DFT results

Q: What does r2SCAN give for the (001) surface of HfSiS [P4/nmm] (ending in S over Hf)?
A: The surface energy is 0.4 J/m².

Task: estimate the r2SCAN+rVV10 with HSE06 band edges result for Zn on Sb's site in orthorhombic Sb2Se3 [Pnma] (site 4c at 0.03 0.25 0.17, in the growth that favours it most).
Answer: formation energy with Fermi level in mid gap 0.63 eV

Task: estimate the r2SCAN result for MgCuAgAl [F-43m].
Answer: nearest neighbours (Cu–Al) 2.71 Å, nearest neighbours (Mg–Ag) 2.71 Å and nearest neighbours (Mg–Cu) 2.71 Å

Task: estimate the r2SCAN result for Fe13Si3 [Pm-3m].
Answer: shear modulus 46 GPa

Task: estimate the r2SCAN+rVV10 with HSE06 band edges result for Fddd Ag2SeO4(011) on P4/nmm PrOI(001) (remark: 4f levels left out).
Answer: valence offset (film less substrate) 0.24 eV and conduction offset (film less substrate) -2.05 eV

Task: estimate the r2SCAN result for Ba1 F8 Sr2 [#8].
Answer: electron mass (at 4° from a) 36 m_e and electron mass (along b) 36 m_e

Task: estimate the r2SCAN result for Sr3Rh4Ga2 [C2/m].
Answer: interband ε2 (0.5 eV) 50, interband ε2 (0.75 eV) 29, interband ε2 (1 eV) 27, interband ε2 (1.25 eV) 22, interband ε2 (1.5 eV) 19 and interband ε2 (2 eV) 14

Task: estimate the r2SCAN+D3(BJ) result for C6H4ClNO [P21] (-2% biaxial strain in the (100) plane).
Answer: energy relative to the unstrained cell 0.570 meV/atom and mean in-plane stress, positive in tension -0.410 GPa

Task: estimate the r2SCAN result for the (Al_{Ga}–V_{N}) defect complex in Ga1 N1.
Answer: lowest energy found relative to the nearest pair (charge +3, 3.23 Å apart) -0.24 eV, lowest energy found relative to the nearest pair (charge +3, 3.73 Å apart) -0.28 eV, lowest energy found relative to the nearest pair (charge +3, 3.74 Å apart) -0.21 eV and lowest energy found relative to the nearest pair (charge +3, 4.54 Å apart) -0.19 eV

Q: What does LDA give for ordered W0.25Mo0.75S2 [#187]?
A: The volume is 17 Å³ per atom.

Task: estimate the r2SCAN+rVV10 result for La6Ge2SbTe3 [C2/m].
Answer: band centre from the Fermi level (filled shells, Ge 4p) -1.24 eV, electrons per atom (filled shells, Sb 5s) 1.5, band centre from the Fermi level (filled shells, Sb 5s) -9.08 eV, electrons per atom (filled shells, Sb 5p) 3.7, band centre from the Fermi level (filled shells, Sb 5p) -2.19 eV and electrons per atom (filled shells, Te 5s) 1.6

Q: What does r2SCAN give for Ge1 K1 Na1 O3 [#33]?
A: The elastic constant (C44) is 30.2 GPa, the elastic constant (C55) is 41.8 GPa and the elastic constant (C66) is 16.9 GPa.

Task: estimate the HSE06 result for Cu1 Dy2 Rb1 S3 Se1 [#63] (remark: 4f levels left out).
Answer: computed band gap 1.7 eV

Task: estimate the r2SCAN result for the 189Os Mössbauer effect in O6 Os1 Sr1 Ti1 [#5].
Answer: isomer shift against a source of ¹⁸⁹Ir (Os) -1.01 mm/s

Task: estimate the r2SCAN+U result for CaGa2VO6 [C2/c].
Answer: hole mass (at 5° from a) 8.3 m_e

Task: estimate the HSE06 result for NaLaCdCl6 [P-31c].
Answer: computed band gap 5.7 eV

Q: What does HSE06 give for Ag1 Cu1 Ga2 W4 [#6] (under biaxial strain of +3% in the (001) plane)?
A: The computed band gap is 0.0 eV.

Q: What does r2SCAN give for N3 Ru1 Sr1 [#10] (temperature: 600 K)?
A: The cubic forces at classical thermal displacements percent of harmonic is 25, the four phonon percent of heat carrying phonons scattering is 16 and the tunnelling percent of conductivity is 16.

Task: estimate the r2SCAN result for Hf2 O7 Sr3 [#63].
Answer: volume 15 Å³ per atom

Q: What does r2SCAN+rVV10 give for Se4 Tl4 U1 [#12]?
A: The electron effective mass is 2.40 electron masses.

Q: What does vdW-DF-C09 give for Ge1 Hf2 In1 [#123]?
A: The density of states within about 0.2 eV of the Fermi level is 0.376 states/eV per atom and the mean Fermi velocity is 5.752 10⁵ m/s.

Q: What does r2SCAN give for In2 Ir3 S2 [#166]?
A: The mean Bader basin volume (Ir) is 18.6 Å³, the mean Bader basin volume (In) is 16.5 Å³ and the mean Bader basin volume (S) is 18.8 Å³.

Q: What does r2SCAN give for the (0001) facet of ordered Ga1.5Al0.5O3 [#148] (Ga-terminated, with 3 O and Al beneath)?
A: The outer atoms move out from slab middle (Ga) is -0.66 Å.

Task: estimate the r2SCAN result for Ga12 Ni1 Sc4 [#229].
Answer: volume 17 Å³ per atom

Task: estimate the PBEsol+DMFT result for B1 Co1 Mg1 Ni2 [#123].
Answer: largest lasting moment of a d shell in the paramagnet 0.273 μB, largest instantaneous moment of a d shell 1.386 μB and mass enhancement of the quasiparticles 1.596

Q: What does r2SCAN+rVV10 give for C24H22N4O6 [#2]?
A: The elastic constant (C45) is 4.8 GPa, the elastic constant (C46) is 2.8 GPa and the elastic constant (C56) is 0.8 GPa.

Experiment gives Cr2 Hg1 Se4 (Fd-3m) a net moment of 0.857 μB/atom (give or take 0.1, at 2 K, by magnetometry, on a single crystal).
Q: What does r2SCAN0 give for Cr2 Hg1 Se4 [#227]?
A: The magnetic moment is 0.9 μB per atom.

Q: What does r2SCAN + SOC give for Co1 Fe2 Mn1 [#139]?
A: The magnetic anisotropy constant is 2.10 MJ/m³, the magnetic anisotropy field is 7.7 T, the magnetic hardness parameter is 2.37, the bound on the energy product is 94 kJ/m³ and the spin magnetisation is 0.69 T.

In the lab, Ag3 P1 S4 (Pmn21) shows a = 7.638, b = 6.853, c = 6.498 Å (single crystal, 296 K, single-crystal XRD, on the paper's own axes).
Q: What does HSE06 give for Ag3 P1 S4 [#31]?
A: The lattice constant a is 7.753 Å, the lattice constant b is 6.881 Å, the lattice constant c is 6.594 Å, the density is 4.558 g/cm³, the mean distance to the nearest neighbour is 2.239 Å and the mean distance from P to its 4 nearest neighbours is 2.056 Å.

Task: estimate the r2SCAN result for C3 Ge3 Hf2 Ta4 [#15].
Answer: electrons per atom (filled shells, Hf 5d) 3.1, electrons per atom (filled shells, Ta 5d) 3.9, band centre from the Fermi level (filled shells, Ta 5d) -3.69 eV, electrons per atom (filled shells, Ge 4s) 1.4, band centre from the Fermi level (filled shells, Ge 4s) -9.22 eV and electrons per atom (filled shells, Ge 4p) 2.8

Task: estimate the r2SCAN result for Au1 K3 O2 [#72] (at the lattice parameters of K3AgO2) (remark: without LO-TO splitting).
Answer: highest zone-center phonon 487 cm⁻¹

Task: estimate the rev-vdW-DF2 result for the (10-10) surface of RhPdO2 [R-3m] (5.2 Å film).
Answer: work function 5.3 eV